First-principles data

crystal & space group & system & method & remark & E_form [eV atom⁻¹] & experiment \\
\hline
PdS4Si & C2/m & - & r2SCAN+D3(BJ) & - & -0.58 & - \\
TiW & P21/m & - & r2SCAN & - & 0.04 & - \\
Ir3Re2Zn & P4/mmm & - & r2SCAN & - & -0.24 & - \\
KSSeY & C2/m & - & vdW-DF2 & - & -2.09 & - \\
I3Ni3Sb & Pm & - & r2SCAN & - & -0.08 & - \\
ClErO & R-3m & - & r2SCAN+rVV10 & - & -3.57 & formation enthalpy -1003 kJ/mol (powder, 298 K, oxide melt drop solution calorimetry) \\
FeV6W & Amm2 & - & RPA@r2SCAN & doubtful: it includes the strain energy of another functional's geometry & -0.05 & - \\
GeNi2SiV2 & P4mm & - & HSE06 & doubtful: it includes the strain energy of another functional's geometry & -0.42 & - \\
GeSe6Sn5 & C2/m & - & SCAN+rVV10 & doubtful: it includes the strain energy of another functional's geometry & -0.33 & - \\
BiFO & P4122 & - & r2SCAN & - & -1.83 & - \\
CuNbTaW & P4mm & - & PBEsol & - & 0.05 & - \\
AlHfN3Nb & P3m1 & - & WC & doubtful: it includes the strain energy of another functional's geometry & -1.61 & - \\
CaFexMg1−xSi2O6 (x = 0.75) & C2/c & randomly substituted solid solution & r2SCAN+U & - & -3.02 & - \\
La2LiO4Rb & Cmcm & - & r2SCAN & - & -2.93 & - \\
YSc3Mg2 & P4/mmm & - & r2SCAN & - & 0.00 & - \\
GaPaF6 & Fm-3m & - & r2SCAN & - & -3.38 & - \\